compound & space group & case & method & remark & result & experiment \\
\hline
YHfRuIr & #139 & - & PBEsol+DMFT & - & γ 4.000 mJ/(mol K²) & - \\
NdIr2 & #227 & - & r2SCAN & 4f levels left out & convex hull distance ΔE_hull 0.0 meV atom⁻¹; electronic density of states at the Fermi level N(E_F) 0.40 per eV per atom; unrenormalised electronic heat capacity coefficient 2.82 mJ/(mol K²); mass per unit volume 15.7 g cm⁻³; formation energy with SOC -0.795 eV/atom & formation enthalpy = -202.8 kJ/mol (powder, direct synthesis calorimetry) \\
Y2Ni4ZnP3 & #115 & - & r2SCAN & - & convex hull distance ΔE_hull 41 meV atom⁻¹; cohesive energy E_c 4.83 eV/atom; electronic density of states at the Fermi level N(E_F) 0.43 per eV per atom; unrenormalised electronic heat capacity coefficient 10.0 mJ/(mol K²); mass per unit volume 6.64 g cm⁻³ & - \\
SrCeTi2O6 & I-42m & - & r²SCAN+U & - & convex hull distance ΔE_hull 19 meV atom⁻¹; electronic density of states at the Fermi level N(E_F) 0.22 per eV per atom; unrenormalised electronic heat capacity coefficient 5.1 mJ/(mol K²); mass per unit volume 5.78 g cm⁻³ & - \\
hexagonal Ni3N & - & +2% biaxial strain in the (10-10) plane & PBEsol+DMFT & - & γ 8.776 mJ/(mol K²) & - \\
ordered Mg0.8Cd0.2Te & #156 & - & r²SCAN+rVV10, harmonic & - & highest phonon frequency calculated with r2SCAN 289 cm⁻¹; entropy of lattice vibrations at 298 K at the r2SCAN level 80.4 J/(mol K); most negative vibrational frequency with the r2SCAN meta-GGA (0 if all frequencies are real) 0 cm⁻¹; r2SCAN Te-projected mean phonon frequency ⟨ω⟩ 95 cm⁻¹; ⟨F⟩_Te (r²SCAN) 94 N/m & - \\
WCrSi4 & #123 & - & r2SCAN & - & convex hull distance ΔE_hull 21 meV atom⁻¹; cohesive energy E_c 5.29 eV/atom; electronic density of states at the Fermi level N(E_F) 0.06 per eV per atom; unrenormalised electronic heat capacity coefficient 0.84 mJ/(mol K²); mass per unit volume 7.66 g cm⁻³; formation energy with SOC -0.256 eV/atom & - \\
CsC4O3N2H4I & #2 & - & r2SCAN & - & C_V,m at 50 K 76 J/(mol K); C_V,m at 100 K 108 J/(mol K); C_V,m at 200 K 147 J/(mol K); C_V,m at 298 K 182 J/(mol K); C_V,m at 600 K 260 J/(mol K); C_V,m at 1000 K 310 J/(mol K) & - \\